strontium lead plutonium oxide (Sr2PbPuO6) in P21/c, #14; DFT-HSE06; calculated E_gap: 1.99 eV
C5H5NIBr in P-1; r2SCAN+rVV10; cell volume per atom: 14.1 Å3/atom; vs expt.: volume = 14.92 Å³/atom (295 K, diffraction)
Na4MnO4 in P-1, (011) surface; the study of adsorption in HSE06+D4 (starting from r2SCAN's structures); ΔE_ads of H (HSE06-D4): -0.99 eV
Zr2Ni2GaBi in I-42d; DFT-r2SCAN; m*_DOS (electrons): 1.2 mₑ; 300 K effective density of conduction-band states N_C: 3.1e+19 cm^-3; E_CB2 − E_CB1: 0.00 eV; effective mass of holes: 1.1 mₑ; DOS effective mass m*_DOS (holes): 3.4 mₑ; effective density of states for holes at T = 300 K: 1.6e+20 cm^-3
ordered Cs2Rb0.5K0.5As in P-6m2, #187; r2SCAN+rVV10; unsigned quadrupole coupling constant (QCC) of K: 6.00 MHz; highest-frequency K NQR line: 3.00 MHz
IrPd3Al4 in R3; DFT-r2SCAN; elastic stiffness C15: 4.9 GPa
Pt-Hg compound PtHg in P4/mmm, #123; r2SCANh; enthalpy of formation: -0.07 eV atom⁻¹
lithium actinium osmium oxide (Li2Ac3OsO9) in P-3m1, #164; DFT-r2SCAN; D(E_F) with spin-orbit interaction: 0.28 per eV per atom
bismuth disulfide in P21, #4; r2SCAN + spin-orbit coupling (remark: The undoped crystal's own electrons and holes change the coefficient by 10 μV/K or more up to 10¹⁸ per cm³ at 600 K and up to 10¹⁹ at 900 K, and the second set's often at heavier doping and lower temperature too. Those values, of which some even have their sign reversed, hang on the gap, and on giving electrons and holes the same relaxation time. r2SCAN usually makes a gap too narrow. HSE06 gives these bands a gap of 0.96 eV); intrinsic charge-carrier density (n_i, 600 K): 9.7e+16 cm^-3; intrinsic charge-carrier density (n_i, 900 K): 2.1e+18 cm^-3
ordered PbZr0.2Ti0.8O3 in Cmm2, #35, at T = 300 K; DFT-r2SCAN; cubic force at classical thermal amplitudes (% of harmonic): 15; percentage contribution of four-phonon processes to the scattering of heat-carrying phonons: 15
La-Ru-Ga compound LaRuGa in C2/m, #12; DFT-r2SCAN; ⟨q_Bader⟩(La): 1.22 e; ⟨q_Bader⟩(Ru): -1.00 e; ⟨q_Bader⟩(Ga): -0.22 e
strontium nickel ruthenium fluoride (Sr7NiRu8F48) in P1, #1; DFT-r2SCAN; volumetric mass density: 4.64 g/cc; E_compound − E_competing phases: 18 meV per atom; cohesive energy: 4.47 eV atom⁻¹
cesium potassium vanadium fluoride (Cs3K2VF9) in C2/m, #12; r2SCAN+U; cell volume per atom: 20.3 Å3/atom
rubidium actinium palladium oxide (RbAcPdO3) in C2/m, #12; r2SCAN shifted to the HSE06 gap; calculated optical absorption onset relative to E_g: 1.17 eV; direct absorption onset at α = 10 μm⁻¹: 3.37 eV; coefficient of direct absorption for 589 nm light: 0.00 per μm; ideal solar cell efficiency for a 0.5 μm thick absorber with direct absorption only: 2.7 %
RhSbSe4 in C2/m, at 600 K; r2SCAN+rVV10; cubic force at classical thermal amplitudes (% of harmonic): 21; percentage contribution of four-phonon processes to the scattering of heat-carrying phonons: 9; off-diagonal contribution to lattice thermal conductivity in percent: 1
CuNiF4 in P21/c; r2SCAN+U; enthalpy of formation: -2.07 eV atom⁻¹
IrGeP in Pmn21, #31; r2SCAN + spin-orbit coupling (remark: The undoped crystal's own electrons and holes change the coefficient by 10 μV/K or more up to 10¹⁸ per cm³ at 300 K, up to 10¹⁹ at 600 K and up to 10²⁰ at 900 K, and the second set's often at heavier doping and lower temperature too. Those values hang on the gap, and on giving electrons and holes the same relaxation time. r2SCAN usually makes a gap too narrow. HSE06 gives these bands a gap of 0.45 eV); undoped Seebeck coefficient at 300 K in the density-of-states scattering model: 261 μV K⁻¹; undoped Seebeck coefficient at 600 K in the density-of-states scattering model: 137 μV K⁻¹; undoped Seebeck coefficient at 900 K in the density-of-states scattering model: 76 μV K⁻¹
ZrTeSe4 in C2/m, #12, +3% (100) biaxial strain; GW (G0W0 from r2SCAN); calculated min. direct gap: 0.927 eV
Zr2CrNiIr2Al2 in P-4m2; DFT-r2SCAN; unscreened Drude plasma frequency ħω_p: 2.87 eV; smallest principal Drude plasma energy ħω_p: 0.70 eV; lowest plasmon frequency: 18.07 eV; solar absorptance α_s (opaque): 50 %; daylight transmittance of a 10 nm film: 23 %; hyperbolic window width: 0.42 eV
potassium dysprosium erbium oxide (K3Dy2ErO6) in C2/m, #12; DFT-r2SCAN; enthalpy of formation: -3.05 eV atom⁻¹
Li-Zn-Ga compound Li2ZnGa in P-43m, #215; r2SCAN, from the optical spectrum; conduction-electron plasma energy: 6.05 eV
Cu2CdSiSe2S2 in Fmm2, #42, at T = 300 K; DFT-r2SCAN; cubic force at classical thermal amplitudes (% of harmonic): 20; percentage contribution of four-phonon processes to the scattering of heat-carrying phonons: 17; off-diagonal contribution to lattice thermal conductivity in percent: 3
Cs8OCl3F3 in R-3m, #166; r2SCAN+rVV10; cell volume per atom: 34.4 Å3/atom
ordered Ga0.5Al0.5VO3 in R3, #146; r2SCAN+U; m*_DOS (electrons): 3.6 mₑ; 300 K effective density of conduction-band states N_C: 1.7e+20 cm^-3; spacing of the two lowest conduction bands in the spin channel of the CBM: 0.10 eV; energy separation to the opposite-spin conduction band minimum: 1.19 eV; effective mass of holes: 7.0 mₑ; DOS effective mass m*_DOS (holes): 6.3 mₑ
wurtzite-kesterite copper zinc silicon sulfide, Cu-on-Zn antisite defect, in the growth limit that most favours this defect; r2SCAN with HSE06 band edges (remark: further charges may be stable); defect formation energy of the -1 charge state for E_F at the valence band edge: 1.07 eV; defect formation energy of the -3 charge state for E_F at the valence band edge: 7.35 eV
ordered Ga0.25Al1.75O3 in R-3, #148, O-site Cl, 18f position, fractional coordinates 0.0, 0.16, 0.25, synthesis conditions most favouring the defect; r2SCAN with HSE06 band edges; defect formation energy of the +1 charge state for E_F at the valence band edge: 0.37 eV; defect formation energy of the 0 charge state for E_F at the valence band edge: 6.20 eV; defect formation energy of the -1 charge state for E_F at the valence band edge: 12.94 eV; defect formation energy of the -2 charge state for E_F at the valence band edge: 20.43 eV; defect formation energy of the -3 charge state for E_F at the valence band edge: 27.79 eV
bilayer Nb2AgTe4; r2SCAN+rVV10; normal stiffness K_n: 66.1 GPa/nm; interlayer shear stiffness: 9.7 GPa/nm; spacing between the closest atomic planes of the two layers: 3.339 Å
B13C2 in R-3m, #166; DFT-r2SCAN; wavelength of the dip in reflectivity: 570 nm; reflectivity at the dip wavelength: 8 %
RuPtGa2 in P4/mmm; DFT-r2SCAN; bulk modulus B_0: 213 GPa
uranium titanium niobium oxide (UTiNb2O10) in Fddd, #70; DFT-r2SCAN; E_hull: 0.0 meV per atom; cohesive energy: 6.77 eV atom⁻¹; volumetric mass density: 5.50 g/cc; formation enthalpy with spin-orbit coupling: -3.101 eV atom⁻¹
Cu3Ga3Te4Se2 in C2, Te vacancy, site 4c at 0.17 0.26 0.17; DD-RSH-CAM (remark: further charges may be stable); transition level (0/2-) above E_v: 1.13 eV; transition level (0/2-) below E_c: 0.54 eV
Gd3WO6Cl3 in P63/m, #176, at T = 600 K; DFT-r2SCAN; lattice contribution to the thermal conductivity along a within one grain of size 100 nm: 0.88 W/m·K; lattice contribution to the thermal conductivity along b within one grain of size 100 nm: 0.88 W/m·K; lattice contribution to the thermal conductivity along c within one grain of size 100 nm: 1.9 W/m·K